Simulation summary

Calculations on V2Pd3Pt (Pmm2, no. 25) with r2SCAN yield a largest spin moment within a sphere of 1.48 μB.
Calculations on NiP2TeO8 (P2_1/m, no. 11) with r²SCAN+U yield a largest spin moment within a sphere of 1.71 μB.
With r2SCAN, we obtain for WMn2 (P6_3/mmc, no. 194) a largest spin moment within a sphere of 2.66 μB and a best other order less best altermagnet of -61 meV per magnetic atom.
Calculations on MgMnWO6 (P42nm) with r²SCAN+U yield a largest spin moment within a sphere of 2.59 μB and a best other order less best altermagnet of -12 meV per magnetic atom.
Calculations on Cr3P (I-4, no. 82) with r2SCAN yield a largest spin moment within a sphere of 2.78 μB, a mean spin splitting in the top 1 eV of filled states of 0.048 eV, a mean spin splitting in the bottom 1 eV of empty states of 0.060 eV, a largest spin polarisation of a current of 20 % and a best other order less best altermagnet of 4.5 meV per magnetic atom.
Calculations on Sr2NiRh (Amm2, no. 38) with r2SCAN yield a largest spin moment within a sphere of 0.49 μB.
Calculations on Ni3(AsO4)2 (P-1, no. 2) with r²SCAN+U yield a largest spin moment within a sphere of 1.71 μB.
Calculations on KAcCuO3 (C2/m, no. 12) with r²SCAN+U yield a largest spin moment within a sphere of 0.53 μB.
Calculations on LuCr4Cm3O12 (Pm) with r²SCAN+U yield a largest spin moment within a sphere of 6.35 μB.
Calculations on Cr4Mn (C2/m, no. 12) with r2SCAN yield a largest spin moment within a sphere of 3.47 μB.
Calculations on Ca3Mn2Ge3O12 garnet (I4_1/a, no. 88) with r²SCAN+U yield a largest spin moment within a sphere of 3.38 μB, a mean spin splitting in the top 1 eV of filled states of 0.018 eV and a mean spin splitting in the bottom 1 eV of empty states of 0.014 eV.
With r2SCAN, we obtain for VAsTe (Immm, no. 71) a largest spin moment within a sphere of 1.30 μB.
Calculations on YCo3Ga2 (Cmmm, no. 65) with r2SCAN yield a largest spin moment within a sphere of 1.53 μB.
With r²SCAN+U+rVV10, we obtain for FrVI3 (P6_3/mmc, no. 194) a largest spin moment within a sphere of 2.67 μB and a best other order less best altermagnet of -0.9 meV per magnetic atom.
Calculations on PdV2S5 (C2/m, no. 12) with r2SCAN yield a largest spin moment within a sphere of 0.51 μB.
Experimentally, CoRh2O4 (Fd-3m) has an ordered moment of 3.11 μB (for Co, at 4 K, by neutron diffraction, on a powder). Calculations on CoRh2O4 (Fd-3m) with r²SCAN+U yield a largest spin moment within a sphere of 2.48 μB.
Calculations on Ra3Tc2O7 (I4/mmm, no. 139) with r2SCAN yield a largest spin moment within a sphere of 1.53 μB.